Platinum
Atomic electron affinity: 2.13 eV

Radon
Atomic electron affinity: no stable anion